Simulation summary

r2SCAN+rVV10 gives amorphous Si50Ca27Al23 oxide (remark: a learned potential made the glass) a density of 2.65 g/cm³.

HSE predicts that TlNaTeBr4Cl2 in C2 has a theoretical band gap of 2.85 eV.

r²SCAN predicts that Rh4IrPt5 in P-1 has a states at the Fermi level per eV per atom of its element (Rh 4d) of 1.75, a states at the Fermi level per eV per atom of its element (Ir 5d) of 1.46 and a states at the Fermi level per eV per atom of its element (Pt 5d) of 1.18.

r²SCAN predicts that wolframite-type gallium orthotantalate in P2/c, #13 has a mean phonon frequency (Ga) of 226 cm-1, a mean phonon frequency (Ta) of 182 cm-1 and a mean phonon frequency (O) of 480 cm-1.

r2SCAN+rVV10 predicts that monoclinic WTe3 in P21/c, #14 has an exfoliation energy of 21.6 meV/Å², an exfoliation energy of 82 meV/atom, a layer ionisation energy of 4.58 eV and a layer electron affinity of 4.49 eV.

In experiments on SmAlO3 (Pnma), a = 5.29, b = 7.474, c = 5.291 Å (diffraction, on the paper's own axes). revPBE predicts that SmAlO3 in Pnma has a lattice constant a of 5.404 Å, a lattice constant b of 7.591 Å and a lattice constant c of 5.346 Å.

r²SCAN gives cubic CaScRh4 in F-43m, #216 a field gradient Vzz (Ca) of 0.00 ×10²¹ V/m², a field gradient Vzz (Sc) of 0.00 ×10²¹ V/m², a field gradient Vzz (Rh) of -2.88 ×10²¹ V/m² and a field gradient's asymmetry (Rh) of 0.00.

r2SCAN+rVV10 predicts that tetragonal Sr2La4Sb3O2 in I4/mmm, #139 has an absorption of a small sphere in water (400 to 700 nm) of 9.7 μm²/μm³ and an absorption of a small sphere in water (700 to 1350 nm) of 11 μm²/μm³.

HSE predicts that hexagonal MoRuGe in P-6m2, #187 has a theoretical band gap of 0.00 eV.

r²SCAN predicts that tetragonal Ti2Ru5GeB2 in P4/mbm, #127 has an electrons per atom (filled shells, Ti 3d) of 2.7, a band centre from the Fermi level (filled shells, Ti 3d) of -2.12 eV, an electrons per atom (filled shells, Ru 4d) of 7.3, a band centre from the Fermi level (filled shells, Ru 4d) of -2.80 eV, an electrons per atom (filled shells, Ge 4s) of 1.2 and a band centre from the Fermi level (filled shells, Ge 4s) of -9.88 eV.

r2SCAN+D3(BJ)-ATM+SOC predicts that triclinic C14H4Cl6N4 in P-1, #2 has a volume of 13.8 Å³ per atom.

r²SCAN predicts that tetragonal Zr2O in P42/mnm, #136 (remark: elastically unstable) has an elastic constant (C11) of 11.4 GPa, an elastic constant (C12) of 386 GPa, an elastic constant (C13) of 110 GPa, an elastic constant (C33) of 302 GPa, an elastic constant (C44) of 118 GPa and an elastic constant (C66) of 89.4 GPa.

r²SCAN predicts that monoclinic Cs2SiB4O9 in C2, #5 has a theoretical band gap of 5.36 eV.

HSE predicts that tetragonal Ba2LaNbO6 in I4/m, #87 (uniaxially strained by +1.6% along [100]) has a lowest optical phonon at the zone centre (negative if imaginary) of -69.04 cm⁻¹.

r²SCAN gives TiRh2 in Pnma a shear modulus of 81.7 GPa, a Young's modulus of 219 GPa, a Poisson ratio of 0.34, a density of 9.86 g/cm³, a hydrostatic bulk modulus of 231 GPa and a universal anisotropy index of 0.11.

r²SCAN gives monoclinic Au2C3S3 in C2/m, #12 a shear modulus of 14 GPa and a Young's modulus of 37 GPa.

r²SCAN predicts that orthorhombic SrPdIn4 in Cmcm, #63 has a mean Bader charge (Sr) of 1.34 e, a mean Bader charge (Pd) of -1.01 e and a mean Bader charge (In) of -0.08 e.

r2SCAN shifted to the HSE06 gap predicts that rhombohedral CsBaAu3H6 in R3, #146 has an onset of direct absorption at 1 per μm of 3.43 eV, a theoretical onset above band gap of 0.10 eV, an onset of direct absorption at 10 per μm of 3.62 eV, a direct absorption at 589 nm of 0.00 per μm and an efficiency of an ideal solar cell 0.5 μm thick by direct absorption of 1.5 %.

r²SCAN gives YMgPd2 in Fm-3m a reflectance (450 nm) of 31 %, a reflectance (550 nm) of 52 %, a reflectance (633 nm) of 58 % and a reflectance (650 nm) of 68 %.

PBEsol + spin-orbit coupling predicts that tetragonal Ta5As4 in I4/m, #87 has a resistivity at 300 K (a) of 72 μΩ cm and a resistivity at 300 K (c) of 36 μΩ cm.

HSE gives a Cl substitutional on O in orthorhombic TiSn3O8 in Immm, #71 (8m site at (0.24, 0, 0.19)) (remark: further charges may be stable) a zero phonon line (hole capture at charge 0) of 3.18 eV, a relaxation energy (hole capture at charge 0) of 0.93 eV, a mean phonon energy (hole capture at charge 0) of 75 meV, a lower bound on the Huang Rhys factor (hole capture at charge 0) of 12.4, a classical barrier to nonradiative capture (hole capture at charge 0) of 1.35 eV and an emission peak if radiative (hole capture at charge 0) of 2.24 eV.

r²SCAN predicts that the 193Ir Mössbauer spectrum of tetragonal Y2Ir3PtSi4 in P-4m2, #115 has a mean isomer shift against Ir metal of 0.80 mm/s.

r2SCAN + spin-orbit coupling gives Rb4Mg3F10 in I4/mmm a valence spin splitting of 0.00 meV, a valence spin splitting coefficient α of 0.00 eV Å, a conduction spin splitting of 0.00 meV and a conduction spin splitting coefficient α of 0.00 eV Å.

Experiment gives MoSCl3 (C2/c) a volume of 23.46 Å³/atom (293 K, diffraction). r2SCAN+U+rVV10 gives monoclinic MoSCl3 in C2/c, #15 a volume of 24.0 Å³ per atom.